Laboratory data

Q: What conventional cell volume has been measured for SnHC2O3 (C2/m, Z = 8, diffraction)?
A: 712.7 Å³.

Q: What conventional cell volume has been measured for AgLa3SnS7 (hexagonal, P63, 24 atoms per cell)?
A: 558.7 Å³.

Q: What conventional cell volume has been measured for Mg3N2 (cubic, Ia-3, Z = 16)?
A: 990.4 Å³.

Task: give the experimental result for PbS (Fm-3m, Z = 4, 295 K, synchrotron X-ray powder diffraction).
Answer: conventional cell volume 209.6 Å³

Q: What conventional cell volume has been measured for LaC2 (β, cubic, Fm-3m, Z = 4)?
A: 216 Å³.

Task: give the experimental result for CsFe2Sb2 (I4/mmm, Z = 2, diffraction).
Answer: conventional cell volume 246.2 Å³

Q: What conventional cell volume has been measured for YbBO3 (P63/mcm, Z = 6, diffraction)?
A: 315.9 Å³.

Q: What conventional cell volume has been measured for KSmO2 (α-NaFeO2 type, R-3m, hexagonal axes, 12 atoms per cell, X-ray powder diffraction)?
A: 202.5 Å³.